- Cs3AgI4 in I-43m: r²SCAN+rVV10 volume per atom 44.6 Å^3/atom
- SnI2F2 in Cmce, orthorhombic: r²SCAN+rVV10 crystallographic density Dx 4.81 g/cm3, E_hull (compound itself excluded from the hull) 18 meV/atom, atomization energy per atom 3.16 eV per atom
- zinc-blende GeC in F-43m: DFT (r2SCAN) magnetic moment per atom 0.00 μB/atom
- Ca2CrNbO6 in P21/c: r²SCAN+U crystallographic density Dx 4.65 g/cm3, E_hull (compound itself excluded from the hull) -26 meV/atom
- ordered Mg0.2Zn0.8O in R3m, rhombohedral: DFT (PBE) (remark: doubtful) total (electronic + ionic) dielectric constant 9.6
- Sr4GeAs4 in P-43n, cubic: hybrid DFT (HSE06) calculated Eg (direct) 1.42 eV
- CrLiO2 in R3m, rhombohedral: r²SCAN+U site magnetic moment (max.) 2.41 μ_B, magnetization 0.00 T, E(lowest non-FM order) − E(FM) -53 meV per magnetic atom; vs observed: CrLiO2 (R-3m): ordered moment = 2.68 μB (for Cr, neutron diffraction)
- Fe2YO4 in R-3m, rhombohedral: r²SCAN+rVV10 volume per atom 12.2 Å^3/atom
- MnNaRb2O4 in P2_1/m, monoclinic: r²SCAN+U (remark: the magnetic order is undecided) site magnetic moment (max.) 1.54 μ_B, magnetization 0.17 T, E(lowest non-FM order) − E(FM) 0.0 meV per magnetic atom
- Na2TiTeO6 in P21/c: hybrid DFT (HSE06) calculated band-gap energy 3.61 eV
- TiCrMnO4 in P4_1, tetragonal: r²SCAN+U ΔHf -2.59 eV per atom
- HgLiCsCl4 in Ama2, orthorhombic: hybrid DFT (HSE06) calculated Eg (direct) 4.48 eV
- Cs2LiLaBi2 in P-4m2: DFT (r2SCAN) calculated band-gap energy 1.48 eV
- ordered AlSe0.5S0.5 in P3m1, trigonal: r²SCAN+D3(BJ) hole conductivity effective mass (directional harmonic mean) 0.599 m_0
- Ga3SeS2 in C2/m, monoclinic, 2D form, 2 layers: PET-OMat-S+D3(BJ) (machine-learned potential) cleaving energy 0.28 J m-2
- Lu2Ni2Pb in Cmmm: DFT (r2SCAN) crystallographic density Dx 11.44 g/cm3, E_hull (compound itself excluded from the hull) -28 meV/atom, atomization energy per atom 4.68 eV per atom, electronic density of states at the Fermi level N(EF) 0.53 per eV per atom